Computed values

YMn2Al2C (space group P4/mmm) by DFT-r2SCAN => width of hyperbolic range 0.00 eV, mean interband ε2 from 800 to 2500 nm 31
C10H14N4O3 (space group P-1, triclinic), at a pressure of 2 GPa by HSE06+D3(BJ) (remark: doubtful: the cell isn't fully relaxed) => electron effective mass 1.38 electron masses
Ca3 Sc1 Zn4 (space group P4/mmm, tetragonal) by DFT-r2SCAN => interband ε2 (3 eV) 7.8, interband ε2 (5 eV) 4.5
O16 Rh3 Ru1 Sr8 (space group I-4, tetragonal) by DFT-r2SCAN => states at the Fermi level per eV per atom of its element (Sr 4d) 0.025, states at the Fermi level per eV per atom of its element (Rh 4d) 1.26, states at the Fermi level per eV per atom of its element (Ru 4d) 0.20, states at the Fermi level per eV per atom of its element (O 2p) 0.17
a-Al2O3–IrNb interface by r2SCAN with HSE06 band edges (remark: a learned potential made the glass; doubtful) => hole barrier 4.282 eV
Br1 Mo1 Te4 (space group P-1, triclinic) by r2SCAN+rVV10 => nearest neighbours (Te–Te) 2.68 Å, nearest neighbours (Mo–Te) 2.73 Å, nearest neighbours (Te–Br) 2.97 Å
monoclinic MgGeO3(110) covered by tetragonal ZrSiSe(001) by r2SCAN+rVV10 with HSE06 band edges (remark: this method failed a lab check: a barrier's change between two metals on one substrate) => electron barrier 1.24 eV, hole barrier 3.35 eV
ordered Mg0.25Cd0.75Te (space group P-4m2, tetragonal) by DFT-HSE06 => theoretical smallest direct gap 1.875 eV
GdAlO3 perovskite by PBE0 => theoretical band gap 7.67 eV; vs experimental value: optical gap = 7.08 eV (host exciton energy)
PaNiSn (space group F-43m) by DFT-r2SCAN => magnetic moment 0.28 μB per atom
B1 La2 Pd6 Sn1 (space group R-3m, rhombohedral) by DFT-r2SCAN => states at the Fermi level 0.68 per eV per atom
H2 Li2 Pt1 (space group Immm, orthorhombic) by r2SCAN+SOC (remark: The undoped crystal's own electrons and holes change the coefficient by 10 μV/K or more up to 10²¹ per cm³ at 300 K, up to 10²¹ at 600 K and up to 10²¹ at 900 K, and the second set's often at heavier doping and lower temperature too. Those values hang on the overlap, and on giving electrons and holes the same relaxation time. r2SCAN can close a real gap. HSE06 gives these bands no gap) => undoped carriers of each sign (300 K) 1.2e+21 per cm³, undoped carriers of each sign (600 K) 1.2e+21 per cm³, undoped carriers of each sign (900 K) 1.3e+21 per cm³
CuC6O6S2F4·6H2O (space group P-1, triclinic) by r2SCAN+rVV10 => energy above hull 205 meV/atom, cohesive energy 4.30 eV/atom, density 2.20 g/cm³
Cu1 In1 O3 Pb2 S1 (space group P4/nmm, tetragonal) by DFT-r2SCAN => electron effective mass 0.42 electron masses
Rb2Y2PaSe6 (space group C2/m) by r2SCAN+rVV10 => magnetic moment 0.09 μB per atom
KNaTe (space group Pnma) by r2SCAN and r2SCAN+rVV10 => highest polar longitudinal frequency 191 cm-1
Ba2 Cd1 O7 Ti2 (0 0 1) surface (space group P-42_1m, tetragonal) by DFT-r2SCAN => surface energy 0.75 J/m²
Hf2ZrIrAu2Ga3 (space group Amm2) by DFT-r2SCAN => interband ε2 (3 eV) 15, interband ε2 (5 eV) 12
Ba5 In4 S7 Te4 (space group Imm2, orthorhombic) by DFT-HSE06 => electronic permittivity 5.71, refractive index 2.39, birefringence 0.195, reflectance below the gap 0.168, electronic polarisability 92.1 Å³ per formula unit
Cu2In (space group Fd-3m) by DFT-PBEsol (remark: doubtful: two programs disagree under PBEsol) => electron-phonon coupling constant λ 0.256
Ag1 In4 (space group I4/m, tetragonal) by DFT-r2SCAN => elastic constant (C16) 1.3 GPa
ScRu4B4 (space group I41/acd) by DFT-r2SCAN => elastic constant (C11) 410 GPa, elastic constant (C12) 191 GPa, elastic constant (C13) 193 GPa, elastic constant (C33) 406 GPa, elastic constant (C44) 99.4 GPa, elastic constant (C66) 90.2 GPa
MgTiZnGa (space group Pmmm) by RPA@r2SCAN (remark: doubtful: it includes the strain energy of another functional's geometry) => formation energy -0.27 eV per atom
In2 Ir2 Sr1 (space group I4/mmm, tetragonal) by DFT-r2SCAN => bulk modulus 107 GPa
rock-salt HfN (space group Fm-3m), (100) surface by DFT-r2SCAN => work function 2.11 eV; vs experimental value: HfN (Fm-3m): work function = 3.7 eV
Cs4 F6 Rb1 (space group R-3c, rhombohedral) by DFT-r2SCAN => energy above hull 54 meV/atom, cohesive energy 3.38 eV/atom, density 4.37 g/cm³
As1 Ge1 P2 Sn2 (space group Fmm2, orthorhombic) by DFT-r2SCAN => volume 21.8 Å³ per atom
RhAs (space group Pnma) by DFT-r2SCAN => nearest neighbours (Rh–As) 2.42 Å
As3 S1 Sc4 (space group Cmmm, orthorhombic) by DFT-r2SCAN => mean on site force constant (Sc) 114 N/m, mean on site force constant (As) 153 N/m, mean on site force constant (S) 107 N/m
β-MoSi2 (space group P6_222, hexagonal), -1.2% (10-10) biaxial strain by B1WC => theoretical band gap 0.69 eV
TiO (space group P1) by r2SCAN+U => formation energy -2.53 eV per atom; vs experimental value: TiO (phase not stated): formation enthalpy = -2.812 eV/atom (298.15 K)
Ag1 Cu1 N2 Sr4 (space group Amm2, orthorhombic) by DFT-r2SCAN => formation energy -0.44 eV per atom